| Crystal | Space group | System | experiment | Theory | V/N [Å3/atom] |
|---|---|---|---|---|---|
| Al3AuPt2Th3 | P-62m | - | - | r2SCAN | 21.8 |
| Li3AgCr2O8 | P-3 | no spin | - | r2SCAN | 11.4 |
| TiCs2Cl4 | Cmcm | - | - | HSE06 | 34.0 |
| Ti2Os | P-3m1 | - | - | r2SCANh | 15.2 |
| GaAlP2 | P3m1 | - | - | LDA | 19.9 |
| BiAuK2 | Cmcm | - | - | HSE06 | 36.3 |
| PdCs2I6 | Fm-3m | - | - | r2SCAN+rVV10 | 40.0 |
| TaTiH4 | I41/amd | - | - | r2SCAN | 7.4 |
| TlMgLi2 | Fm-3m | - | volume 19.68 Å³/atom (diffraction) | PBE | 19.5 |
| AgCuC2N2 | R-3m | - | - | r2SCAN+rVV10 | 16.1 |
| CaPt | Cmcm | no spin | - | PBE | 23.4 |
| SnPd2Dy | Fm-3m | - | volume 18.97 Å³/atom (diffraction) | r2SCAN | 19.1 |
| Sr2TiHfO6 | I4/m | - | - | PBEsol | 12.6 |
| Pb3MgSe4 | Pm-3m | - | - | PBEsol | 26.8 |
| Ti4InB4C | R3m | - | - | r2SCAN | 11.0 |
| AuLuGe | P63mc | - | volume 19.68 Å³/atom (diffraction) | PBEsol | 19.5 |
| Ca4S3F2 | R-3m | - | - | r2SCAN | 19.9 |
| RbNaTa2O6 | Amm2 | no spin | - | r2SCAN | 12.7 |
| ZrHfNaTe3 | R3m | - | - | r2SCAN | 26.1 |
| RhRu | R-3m | - | - | r2SCAN | 13.6 |
| AlInO3 | R3m | under biaxial strain of -2.4% in the (0001) plane | - | PBEsol | 10.6 |
| Mn2FeCo2Ge | P-3m1 | - | - | r2SCAN | 11.6 |
| rock-salt SnAs | - | - | - | r2SCAN+rVV10 | 23.4 |
| Na2CoSe2 | Ibam | - | - | r2SCAN | 22.9 |